Simulation summary

* CoGa2 in No. 225: DFT (LDA) incompressibility 143 GPa
* cubic WO3, sheared by +2.25% between the [001] and [110] axes: DFT-HSE06 softest optical mode frequency at q = 0 (negative if unstable) -339.2 cm-1
* EuMnO3 in Pnma: PBE+U volume per atom 11.9 Å^3/atom [measured: volume 11.67 Å³/atom (diffraction)]
* C22H38O6 in No. 1: r²SCAN+rVV10 convex hull distance ΔE_hull 156 meV per atom, energy of cohesion 4.44 eV atom⁻¹, mass density 1.30 g/cm^3
* Ba2Zn3In5 in No. 115: DFT-r2SCAN interband ε_2 at 0.5 eV 69, interband ε_2 at 0.75 eV 30, interband ε_2 at 1 eV 22, interband ε_2 at 1.25 eV 18, interband ε_2 at 1.5 eV 26, interband ε_2 at 2 eV 21
* Mg2RhIr in Cm: DFT-r2SCAN perceptual lightness L* 81, CIELAB a* -2, CIELAB yellow-blue coordinate b* -3, CIE 1976 a,b chroma 3
* Ag2SnSeS2 in No. 36, silver-site vacancy, in the growth environment that most promotes this defect: r²SCAN+rVV10 with HSE06 band edges formation energy with the Fermi level at midgap 0.65 eV
* SrZnNi(PO4)2 in No. 2: r²SCAN+U (remark: without LO-TO splitting) highest-frequency Γ mode without LO–TO splitting 1163 cm-1
* Ba3Y3ScSe8 in No. 166: DFT-HSE06 computed bandgap energy 0.00 eV
* Ba5Mo2O10 in No. 9: r²SCAN+U shifted to the HSE06 gap computed energy difference ΔE (absorption onset minus band gap) 0.11 eV, photon energy at which the direct absorption coefficient reaches 10 μm⁻¹ 4.05 eV, linear absorption coefficient (direct transitions, 589 nm) 2.8 per μm, ideal solar cell efficiency for a 0.5 μm thick absorber with direct absorption only 18.8 %
* SrMg2P2 in No. 164, calculated at 600 K: DFT-r2SCAN 3rd-order/2nd-order force ratio in percent for thermal displacements with classical statistics 25, percent 4-phonon contribution to τ⁻¹ of heat-carrying phonons 8, wave-like tunneling share of κ_L in percent 4
* Ba2NiAsN in No. 123: DFT-r2SCAN formation enthalpy -0.81 eV atom⁻¹